Computed values

hexagonal GaO2Pd (P6_3/mmc, no. 194)
functional: r2SCAN
mean atomic volume: 11.3 A^3/atom

petzite (Ag3AuTe2)
functional: r2SCAN+rVV10
mean atomic volume: 23.2 A^3/atom
experimental value: volume 23.30 Å³/atom (diffraction)

cubic Ba2O6SbSc (Fm-3m, no. 225)
functional: r2SCAN
mean atomic volume: 13.9 A^3/atom

half-Heusler titanium nickel stannide
functional: PBEsol
ν (Hill average): 0.272
vL (polycrystal): 5.651 km/s
transverse elastic wave velocity in the polycrystal: 3.162 km/s
ΘD (elastic): 408.8 K
experimental value: Poisson's ratio 0.271 (half-Heusler, polycrystal, hot-pressed), Debye temperature 417 K (calorimetric, low-temperature specific heat)

orthorhombic lithium manganese(III,IV) oxide (Imma, no. 74)
functional: r2SCAN+U
remark: the magnetic order is undecided
magnetization: 0.50 T
lowest energy among non-FM spin configurations, referenced to FM: -8 meV per magnetic atom

trigonal As2CdMg2 (P-3m1, no. 164)
functional: HSE06
computed bandgap energy: 0.78 eV

PbSO4 (Pmn21)
functional: r2SCAN+rVV10
E_form: -1.62 eV per atom
experimental value: PbSO4 (BaSO4 type, Pnma): formation enthalpy -219.9 kcal/mol (298 K)

Ca2Zn2HfN4 (R-3m)
functional: HSE06
computed direct gap Eg^dir: 2.78 eV

trigonal Mg2Sb2Sr (P-3m1, no. 164), +2% biaxial strain in the (0001) plane
functional: PET-OMat-S+D3(BJ) (machine-learned potential)
mean atomic volume: 30.2 A^3/atom
experimental value: unstrained Mg2Sb2Sr (P-3m1): volume 29.96 Å³/atom (diffraction)

triclinic Mg2O6TeZn (P1, no. 1)
functional: PBE0
computed direct gap Eg^dir: 5.32 eV
crystal density: 5.06 g cm⁻³

tetragonal Gd2InPt2 (P4/mbm, no. 127)
functional: r2SCAN
E_form: -1.14 eV per atom

tetragonal HgSe4SnTl2 (I-42m, no. 121)
functional: r2SCAN+rVV10
crystal density: 7.76 g cm⁻³
energy above the convex hull of competing phases: -14 meV/atom
E_coh: 2.90 eV per atom
experimental value: density 7.7871 g/cm³ (tetragonal, X-ray density)

CaNb2O6 (C2/m)
functional: r2SCAN
clamped-ion dielectric permittivity ε(∞): 3.99

orthorhombic CrLiTe2 (Pnnm, no. 58)
functional: r2SCAN
mean atomic volume: 22.7 A^3/atom

CdZn4S5 (R3m), (11-20) surface, 3.8 Å film
functional: PBEsol
specific surface energy: 0.37 J m⁻²

zinc-blende boron monoarsenide, +1.5% uniaxial strain along [111]
functional: PBE+D3(BJ)
hole eff. mass (directional harmonic avg.): 0.233 m_e
E(ε) − E(0): 3.095 meV/atom
uniaxial normal stress (compression negative): 4.867 GPa

rhombohedral GeSSeSn (R3m, no. 160), +1.5% biaxial strain in the (0001) plane
functional: optB88-vdW
E(ε) − E(0): 2.706 meV/atom
mean in-plane stress (negative in compression): 1.183 GPa

ZrFeSb (Pnma), double counting: fixed, kelvin: 600
functional: PBEsol+DMFT at 600 K with a fixed double counting
magnetic-ion share of the DMFT DOS at the gap edge where that share is smaller (0 if gapless or if a wide band sets the gap): 0.0 %

γ-titanium monoaluminide
functional: a calculation of the electrons' pair interaction (RPA screening on LDA's bands)
screened Coulomb parameter N(EF)⟨W⟩_FS: 0.38

monoclinic CuRbS4 (C2/c, no. 15)
functional: r2SCAN
E_form: -0.50 eV per atom

monoclinic HNaO4Sc2 (P2_1/m, no. 11)
functional: r2SCAN
mean atomic volume: 11.0 A^3/atom

rhombohedral Br3CrI4Mn2 (R-3m, no. 166)
functional: r2SCAN+rVV10
maximum local magnetic moment: 4.51 Bohr magnetons
magnetization: 0.47 T
lowest energy among non-FM spin configurations, referenced to FM: 23 meV per magnetic atom

tetragonal CoI4Na2 (I-42m, no. 121)
functional: r2SCAN
maximum local magnetic moment: 2.49 Bohr magnetons
magnetization: 0.11 T
lowest energy among non-FM spin configurations, referenced to FM: 0.0 meV per magnetic atom

tetragonal Fe2HfSi2 (I4/mmm, no. 139)
functional: r2SCAN
crystal density: 8.21 g cm⁻³
energy above the convex hull of competing phases: 40 meV/atom
E_coh: 5.50 eV per atom
DOS at the Fermi level: 0.26 per eV per atom

CsMnO2(OH) (Cmcm)
functional: r2SCAN+U
E_form: -1.59 eV per atom

RbOs2P2 (I4/mmm)
functional: phonons alone in r2SCAN, at 300 K
r2SCAN electron mean free path at 300 K: 9.5 nm

tetragonal F3K2Tl (I4/mmm, no. 139)
functional: the Bethe-Salpeter equation (on r2SCAN's bands)
BSE-calculated electron–hole binding energy of the lowest-lying spin-singlet exciton: 0.882 eV
splitting between the lowest singlet and the lowest bright exciton: 0.000 meV
total oscillator strength per unit volume of the lowest-energy bright exciton: 3.20 per nm³
exciton singlet–triplet splitting: 286.6 meV

rhombohedral AgFe3Na2O6 (R-3m, no. 166)
functional: r2SCAN+U
crystal density: 5.14 g cm⁻³
energy above the convex hull of competing phases: -1 meV/atom

tetragonal ordered Hf0.25Ti0.75(110) surface (P4/mmm, no. 123), 6.4 Å film
functional: MACE-MPA-0 (machine-learned potential)
specific surface energy: 1.54 J m⁻²

monoclinic SSb4Se2Te3 (Cm, no. 8), freestanding sheet, 1 layer
functional: PET-OMat-S+D3(BJ) (machine-learned potential)
cleavage energy: 0.41 J m⁻²

La4Sb3 (I4/mmm)
functional: PBEsol
net magnetic moment μ: 0.00 μB/atom

rhombohedral LiO4RbSc2 (R3m, no. 160)
functional: r2SCAN
mean atomic volume: 12.8 A^3/atom